{"compound": "rankinite (Ca3Si2O7)", "method": "r2SCAN", "isochoric heat capacity (50 K) [J/(mol K)]": 26, "isochoric heat capacity (100 K) [J/(mol K)]": 86, "isochoric heat capacity (200 K) [J/(mol K)]": 167, "isochoric heat capacity (298 K) [J/(mol K)]": 211, "isochoric heat capacity (600 K) [J/(mol K)]": 268, "isochoric heat capacity (1000 K) [J/(mol K)]": 287, "expt.": "heat capacity 51.24 cal/(mol K) (298 K)"}
{"compound": "La4Pd3PtP2As2O4", "space_group": "Fmm2", "method": "PBEsol+DMFT", "electronic heat capacity coefficient γ [mJ/(mol K²)]": 11.86}
{"compound": "In2Cu3Ni", "space_group": "P-3m1", "system": "(10-10)-plane biaxial strain: -1.2%", "method": "PBEsol+DMFT", "electronic heat capacity coefficient γ [mJ/(mol K²)]": 5.088}
{"compound": "glassy Zr67Ni26Al7", "method": "r2SCAN", "remark": "a learned potential made the glass", "vibrational entropy at 300 K [k_B per atom]": 4.47, "zero-point energy [meV/atom]": 27.3}
{"compound": "AuAg", "space_group": "Pmma", "method": "PET-OMAD-S (machine-learned potential)", "lowest optical phonon at the zone centre (negative if imaginary) [cm⁻¹]": 53.62, "mean linear thermal expansion coefficient at 300 K [10⁻⁶/K]": 13.36, "mean Grüneisen parameter at 300 K": 2.244, "heat capacity at constant pressure at 300 K [J/(mol K)]": 50.12, "entropy at 298.15 K [J/(mol K)]": 89.30, "expt.": "Au0.5Ag0.5 (alloy, Fm-3m): linear thermal expansion coefficient 16.4 10⁻⁶/K (273 to 373 K, weighing in water at several temperatures)"}
{"compound": "NiTi", "space_group": "P31m", "method": "r2SCAN", "energy above hull [meV/atom]": 28, "cohesive energy [eV/atom]": 5.04, "states at Fermi level [per eV per atom]": 0.72, "unenhanced Sommerfeld coefficient [mJ/(mol K²)]": 3.40, "density [g/cm³]": 6.64, "expt.": "NiTi (β, Pm-3m): density 6.5 g/cm³"}
{"compound": "Zn2Pd5P", "space_group": "Pbam", "method": "r2SCAN", "energy above hull [meV/atom]": 25, "cohesive energy [eV/atom]": 3.88, "states at Fermi level [per eV per atom]": 0.32, "unenhanced Sommerfeld coefficient [mJ/(mol K²)]": 6.08, "density [g/cm³]": 10.1}
{"compound": "NbSiO4", "space_group": "I4_1/amd", "method": "harmonic phonons (r2SCAN, with PBEsol+U's Born charges)", "ratio of the lowest phonon gap's upper edge to its lower (1 if there is no gap) by r2SCAN": 1.02, "zero-point energy by r2SCAN [meV per atom]": 89.8, "vibrational entropy at 298 K by r2SCAN [J/(mol K)]": 85.2, "harmonic heat capacity at 298 K by r2SCAN [J/(mol K)]": 98.4}
{"compound": "56Ta2O5-44Nb2O5 glass (mol%)", "method": "r2SCAN+rVV10", "remark": "a learned potential made the glass", "vibrational entropy at 300 K [k_B per atom]": 2.43, "zero-point energy [meV/atom]": 71.4}
{"compound": "Sr4In2Ga", "space_group": "R-3m", "method": "r2SCAN", "energy above hull [meV/atom]": 86, "cohesive energy [eV/atom]": 2.52, "states at Fermi level [per eV per atom]": 0.48, "unenhanced Sommerfeld coefficient [mJ/(mol K²)]": 7.91, "density [g/cm³]": 4.16}
{"compound": "Co5Ti3P4", "space_group": "Pm", "method": "r2SCAN", "energy above hull [meV/atom]": 37, "cohesive energy [eV/atom]": 5.20, "states at Fermi level [per eV per atom]": 0.36, "unenhanced Sommerfeld coefficient [mJ/(mol K²)]": 10.3, "density [g/cm³]": 6.62}
{"compound": "CuRuNiSi", "space_group": "F-43m", "method": "r2SCAN", "energy above hull [meV/atom]": 101, "cohesive energy [eV/atom]": 5.17, "states at Fermi level [per eV per atom]": 0.44, "unenhanced Sommerfeld coefficient [mJ/(mol K²)]": 4.16, "density [g/cm³]": 8.96}